First-principles data

Within DFT (r2SCAN), monoclinic Mg2 Na3 S6 Sb1 (#12) is found to have an elastic constant C46 of 4.7 GPa.
Within DFT (r2SCAN), a tetragonal Er1 Ir6 Ta1(2 2 1) slab (#123) is found to have an electron work function of 4.37 eV.
hexagonal Al3 Cu1 Ir1 Ni1 Zr3 (#174) was studied in DFT (r2SCAN), where its color coordinate L* equals 81, its a* equals -3, its CIELAB b* equals 8 and its colour coordinate C* (CIELAB) equals 9.
Within DFT (r2SCAN), tetragonal Al2 Ce1 Ga2 (#139) is found to have a DOS at the Fermi level of 0.54 per eV per atom.
trigonal Al3 Cu2 Mo3 (#156) was studied in PET-OMat-S (machine-learned potential), where its volume per atom equals 15.6 Å³/atom.
Within DFT (r2SCAN), triclinic In1 O1 W1 (#2) is found to have a formation energy per atom of -0.98 eV/atom.
Within r²SCAN+rVV10 with HSE06 band edges, a F dopant on a Te site in monoclinic Hg1 Te3 Zn2 (#9) (Wyckoff position 4a at (0.14, 0.09, 0.39), chemical potentials most favourable to the defect) is found to have a charge-state +1 formation energy (E_F at the VB maximum) of 0.82 eV, a charge-state 0 formation energy (E_F at the VB maximum) of 1.96 eV, a charge-state -1 formation energy (E_F at the VB maximum) of 2.16 eV, a charge-state -2 formation energy (E_F at the VB maximum) of 3.89 eV and a charge-state -3 formation energy (E_F at the VB maximum) of 5.12 eV.
Within r²SCAN+U, monoclinic Cu2 O11 Ta3 Ti1 (#9) (temperature: 300) (remark: without scattering by spins) is found to have a maximum directional κ_L at room temperature from the r2SCAN+U phonon Boltzmann transport equation of 2.35 W/m·K, a κ_l,avg (300 K, isotopically pure, BTE, r²SCAN+U) of 2.19 W/m·K, a κ_L along a at room temperature (BTE, r2SCAN+U) of 1.88 W/m·K, a b-axis κ_L at room temperature from the phonon BTE with r2SCAN+U of 2.35 W/m·K and a κ_ph ∥ c (300 K, BTE, r2SCAN with Hubbard U) of 2.25 W/m·K.
Within hybrid DFT (HSE06), tetragonal Ag3 Ti1 Zr2 (#123) (fixed Zr2TiZn3 cell) is found to have an electronic DOS in a window of about ±0.2 eV centered on the Fermi energy of 0.399 states/eV per atom, a spin polarization near E_F of -19.39 % and a maximum atom-resolved spin moment of 1.096 Bohr magnetons.
Within DFT (r2SCAN), Ag2Zn2Ga (C2/c) is found to have an unscreened plasma energy of the conduction electrons of 7.61 eV, a lowest bare plasma energy over all polarisations of 7.37 eV, a lowest plasmon energy of 11.83 eV, a −Re(ε)/Im(ε) at a wavelength of 633 nm of 0.45, a solar absorptance of an opaque sample of 26 % and a visible light transmission (VLT) through a 10 nm film of 15 %.
Within DFT (r2SCAN), rhombohedral C2 V1 Zr1 (#166) is found to have a net magnetization of 0.00 μ_B/atom.
trigonal F6 Hg3 Mn1 O2 (#164) was studied in r²SCAN+U+rVV10, where its volume per atom equals 15.8 Å³/atom.
tetragonal Ca1 Ga3 Mg1 (#119) was studied in DFT (LDA), where its formation energy per atom equals -0.41 eV/atom.
Within MACE-MPA-0+D3(BJ) (machine-learned potential), K2Cu2SSe (Amm2) is found to have a formation energy per atom of -0.70 eV/atom.
Within DFT (r2SCAN), rhombohedral Ga1 Mg1 Y4 Zn2 (#166) is found to have an average Bader charge of Y of 1.39 e, an average Bader charge of Mg of 0.49 e, an average Bader charge of Zn of -2.02 e and an average Bader charge of Ga of -2.00 e.
orthorhombic Ga1 Ge3 Li1 (#26) was studied in DFT (r2SCAN), where its formation energy per atom equals -0.14 eV/atom.
monoclinic Cl6 Na1 Sb1 Tl2 (#14) was studied in r²SCAN+rVV10, where its calculated direct gap E_g^dir equals 3.54 eV and its calculated band gap including spin-orbit coupling equals 3.23 eV.
tetragonal Hg2 Se4 Sn1 (#82) was studied in r²SCAN+rVV10 and r²SCAN, where its k²_max (thickness-shear mode) equals 5.2 %, its thin-film piezo coefficient e31f (max.) equals 0.43 C/m2 and its largest energy harvesting figure of merit e_31,f²/ε equals 1.1 GPa.
orthorhombic B3 Ni1 Ta3 (#63) was studied in the RPA on the volume (on r²SCAN's orbitals), where its V_RPA equals 11.04 Å³/atom.
LiGeTaO5 (P21/c) was studied in DFT (r2SCAN), where its band gap pressure coefficient equals 15.8 meV/GPa, its calculated band gap volume deformation potential equals -1.80 eV, its calculated derivative of the smallest direct gap with respect to ln V equals -1.80 eV and its K equals 114 GPa.
SrMg6Zn3 (P21/m) was studied in DFT (r2SCAN), where its nearest-neighbour bond length d(Mg–Zn) equals 2.69 angstrom, its distance between nearest zinc atoms equals 2.70 angstrom and its nearest-neighbour bond length d(Sr–Zn) equals 3.21 angstrom.
rhombohedral Ag2 Ga1 In1 Y4 (#166) was studied in DFT (r2SCAN), where its shear elastic modulus equals 32.4 GPa, its elastic modulus (E) equals 84.2 GPa, its Poisson ratio equals 0.30, its density ρ equals 6.43 g/cc, its K equals 70.2 GPa and its universal anisotropy index (5G_V/G_R + K_V/K_R − 6) equals 0.12.
orthorhombic Hf1 N4 Sc3 (#65) (spin-orbit: if heavy) was studied in the Boltzmann equation for a metal (r²SCAN, scaled by Ziman's formula, with PBEsol's spin-orbit correction), where its phonon-limited resistivity at 77 K from the Ziman formula (r2SCAN, including any spin-orbit correction) equals 0.43 μΩ-cm.
tetragonal Ag1 Al1 Cl4 (#82) was studied in hybrid DFT (HSE06), where its calculated electronic band gap equals 5.17 eV.
tetragonal Ta3 Tl1 (#123) (under 3 GPa pressure) was studied in hybrid DFT (HSE06), where its lowest q = 0 optical phonon frequency ν_opt (minus sign if imaginary) equals 113.3 cm^-1.
cubic Au4 Sn1 Zn3 (#229) was studied in OFR2, where its electronic DOS in a window of about ±0.2 eV centered on the Fermi energy equals 0.295 states/eV per atom.
Within DFT (r2SCAN), monoclinic As3 Cs1 O8 (#15) (at 300 kelvin) is found to have an upper cut-off frequency enclosing 50% of the integrated spectral thermal conductivity κ(ω) for 100 nm grains of 99 cm^-1 and an upper cut-off frequency enclosing 90% of the integrated spectral thermal conductivity κ(ω) for 100 nm grains of 354 cm^-1.
Within DFT (LDA), tetragonal Cs1 K2 O2 Rh1 (#139) ((001) biaxial strain, ε = +3%) is found to have a net magnetization of 0.33 μ_B/atom.
triclinic Mg5 N8 Ta2 Zr1 (#1) was studied in hybrid DFT (HSE06), where its calculated direct gap E_g^dir equals 2.90 eV.
tetragonal Mo3 Zr1 (#123) was studied in DFT (r2SCAN), where its formation energy per atom equals 0.01 eV/atom.
Measurements on GaSb (F-43m) find a formation enthalpy of -41.9 kJ/mol. rock-salt GaSb was studied in hybrid DFT (HSE06) (remark: doubtful: it includes the strain energy of another functional's geometry), where its formation energy per atom equals 0.06 eV/atom.
trigonal As2 Ca1 Mg2 (#164) was studied in DFT (LDA), where its lowest q = 0 optical phonon frequency ν_opt (minus sign if imaginary) equals 113.2 cm^-1.